First-principles data

Formula	Space group	Case	Theory	Result	measured
SiPCl	Pmn21	-	r2SCAN+rVV10	mean electron effective mass 0.36 m_e	-
LiIrB	Fddd	-	r2SCAN meta-GGA	formation energy -0.50 eV/atom	-
Bi2In2Te2Se3	R-3m	-	optB86b-vdW	formation energy -0.34 eV/atom	-
HfRe2	Fd-3m	-	r2SCAN meta-GGA	net magnetic moment 0.00 μB/atom	-
Nb3VS6	P6322	-	r2SCAN+rVV10	density 4.94 g/cm³; energy above competing phases -52 meV/atom; cohesive energy 5.80 eV/atom; states at Fermi level 0.03 per eV per atom	-
Zr3Mo3As2P	P-62m	-	DFT (PBE)	density 8.15 g/cm³; energy above competing phases -6 meV/atom; cohesive energy 6.08 eV/atom; states at Fermi level 0.41 per eV per atom	-
Mg2ZnAs2	P3m1	-	HSE06 hybrid DFT	calculated band gap 1.14 eV	-
ReRu4B5	Amm2	-	r2SCAN meta-GGA	shear modulus 191 GPa; Young's modulus 481 GPa	-
Sn3SeS2	P21/c	-	r2SCAN meta-GGA	density 5.20 g/cm³; energy above competing phases 4 meV/atom; cohesive energy 3.51 eV/atom	-
TiSnSe4	P21/m	sheet, 1 layer	PBE+D3(BJ)	cleavage energy 0.41 J/m2	-
BeP2O6	C2	-	r2SCAN+rVV10	formation energy -2.50 eV/atom	-
LiNb2O4	P-3m1	-	r2SCAN meta-GGA	density 5.58 g/cm³; energy above competing phases 153 meV/atom; cohesive energy 6.22 eV/atom; states at Fermi level 0.38 per eV per atom	-
Cs2LiYBr6 (cesium lithium yttrium bromide)	Fm-3m	-	r2SCAN+rVV10	static dielectric constant 9.0	-
CaMgCu2As2	P21/m	-	r2SCAN meta-GGA	density 5.28 g/cm³; energy above competing phases 43 meV/atom; cohesive energy 3.56 eV/atom	-
Al3Sb2As	I-4m2	-	DFT (PBEsol)	bulk modulus 59 GPa	-
ZnNiSb2F16	P-1	-	r2SCAN+rVV10	density 3.86 g/cm³; energy above competing phases 50 meV/atom; cohesive energy 3.57 eV/atom	-
MoW2	I4/mmm	-	r2SCAN meta-GGA	density of states within about 0.2 eV of the Fermi level 0.466 states/eV per atom; mean Fermi velocity 7.621 10⁵ m/s; Drude plasma energy (mean over directions) 7.702 eV; Drude plasma energy (in the basal plane) 7.690 eV; Drude plasma energy (along c) 7.728 eV; resistivity times mean free path, ρλ (mean over directions) 7.967 10⁻¹⁶ Ω m²	-
YPtSb (yttrium platinum antimonide)	P63mc	-	r2SCAN meta-GGA	volume 22.5 Å³/atom	YPtSb (F-43m): volume 23.05 Å³/atom (diffraction)
ScAl2N3	Cmc21	-	HSE06 hybrid DFT	calculated band gap 4.18 eV	-
wurtzite SiGe	-	+4.5% biaxial strain in the (0001) plane	PBE0	calculated smallest direct gap 0.956 eV	-
rock-salt barium monosulfide	-	-0.8% biaxial strain in the (110) plane	HSE06 hybrid DFT	calculated smallest direct gap 3.220 eV	unstrained BaS (NaCl structure, Fm-3m): smallest direct gap 3.94 eV (2 K, at X)
Be6As3P	Ia-3	-	r2SCAN meta-GGA	density 3.56 g/cm³; cohesive energy 3.66 eV/atom	-
HoCr2B6	Immm	-	DFT (PBE)	shear modulus 175.5 GPa; Young's modulus 422 GPa	-
K4Ag2O	I4/mmm	-	r2SCAN+rVV10	calculated band gap 0.89 eV	-